At the r2SCAN level, trigonal CsYW2O8 (space group P-3m1) shows a volume of 21.5 Å³ per atom.

At the r2SCAN level, orthorhombic GaCrSe3 (space group Pnma) shows a volume of 24.1 Å³ per atom. Experiment gives it a volume of 23.41 Å³/atom (diffraction).

At the PET-MAD-S 1.6 (machine-learned potential) level, Ba3Si2Ge2 (space group Immm) shows a volume of 29.4 Å³ per atom.

At the SevenNet-0 (machine-learned potential) level, MnP-type palladium monogermanide (-3.6% equibiaxial strain in (001)) shows a volume of 16.3 Å³ per atom. When unstrained PdGe (Pnma) is measured, the volume is 15.75 Å³/atom (diffraction).

At the r2SCAN level, hexagonal HfZr5Al3 (space group P63/mcm) shows a volume of 20.4 Å³ per atom.

At the r²SCAN+U level, triclinic NiP2O7 (space group P-1) shows a volume of 12.9 Å³ per atom.

According to PBEsol, cubic RuCrCoGa (space group F-43m) has a volume of 12.2 Å³ per atom.

At the PBEsol level, tetragonal LiHg2GaTe4 (space group I-4) shows a volume of 31.6 Å³ per atom.

According to r2SCAN, monoclinic CdHg2BeS4 (space group Cm) has a volume of 22.4 Å³ per atom.

According to PBEsol, Hf2TiN2 (space group C2/m) has a volume of 12.8 Å³ per atom.

At the r2SCAN level, orthorhombic Cs2RbPO4 (space group Imm2) shows a volume of 21.7 Å³ per atom.

At the r2SCAN level, ZrAuZn (space group P-62m) shows a volume of 18.2 Å³ per atom.

At the r2SCAN level, In7Si (space group P21/m) shows a volume of 26.3 Å³ per atom.

At the r2SCAN level, orthorhombic LaCoHf2N4 (space group Cmcm) shows a volume of 12.6 Å³ per atom.

According to PBEsol, monoclinic BaIr2Cu (space group Cm) has a volume of 22.2 Å³ per atom.

According to MACE-MPA-0 (machine-learned potential), inverse perovskite Sc3InN (uniaxially strained by +0.5% along [001]) has a volume of 18.0 Å³ per atom. As measured, unstrained Sc3InN (Pm-3m) has a volume of 17.60 Å³/atom (diffraction).

At the r²SCAN+rVV10 level, triclinic C18H14O2S2 (space group P-1) shows a volume of 10.1 Å³ per atom. Experimentally, C18H14O2S2 (P-1) has a volume of 10.94 Å³/atom (293 K, diffraction).

According to r2SCAN, orthorhombic InRhO3 (space group Pnma) has a volume of 11.0 Å³ per atom.

At the r²SCAN+rVV10 level, monoclinic C8H8Br4 (space group P21/c) shows a volume of 12.9 Å³ per atom. As measured, C8H8Br4 (P21/c) has a volume of 13.40 Å³/atom (173 K, diffraction).

At the PBEsol level, Mo3S4 (space group R-3) (at 6 GPa) shows a volume of 17.5 Å³ per atom. In the lab, Mo3S4 (R-3) at ambient pressure shows a volume of 18.99 Å³/atom (diffraction).

According to r2SCAN, ZrV2 (space group P63/mmc) has a volume of 17.0 Å³ per atom. When ZrV2 (Fd-3m) is measured, the volume is 17.01 Å³/atom (diffraction).

According to r²SCANh, orthorhombic KHI2 (space group Pmmn) has a volume of 41.8 Å³ per atom.

At the r²SCAN+U level, rhombohedral FrCr(SeO4)2 (space group R-3) shows a volume of 16.8 Å³ per atom.

At the PBEsol level, orthorhombic ordered Cs0.5Rb0.5O (space group C2221) shows a volume of 23.4 Å³ per atom.

According to r²SCAN+rVV10, TaNiTe2 (space group P21/c) has a volume of 22.7 Å³ per atom.

According to PBEsol, Y2PdGe6 (space group Amm2) has a volume of 19.5 Å³ per atom.

At the r2SCAN level, orthorhombic In4P2AsSb (space group Pmm2) shows a volume of 28.6 Å³ per atom.

According to SevenNet-0+D3(BJ) (machine-learned potential), monoclinic ordered Cd0.75Hg0.25Se (space group Cm) has a volume of 29.0 Å³ per atom.

According to r2SCAN, orthorhombic MnFeGa (space group Pnma) has a volume of 13.2 Å³ per atom.

At the r2SCAN level, cubic Cs2CaMgF6 (space group Fm-3m) shows a volume of 16.3 Å³ per atom.

According to r²SCAN+rVV10, orthorhombic La3NBr6 (space group Pbca) has a volume of 28.4 Å³ per atom.

According to r2SCAN, tetragonal Ta6Ni16Ge3As4 (space group I4/mmm) has a volume of 12.5 Å³ per atom.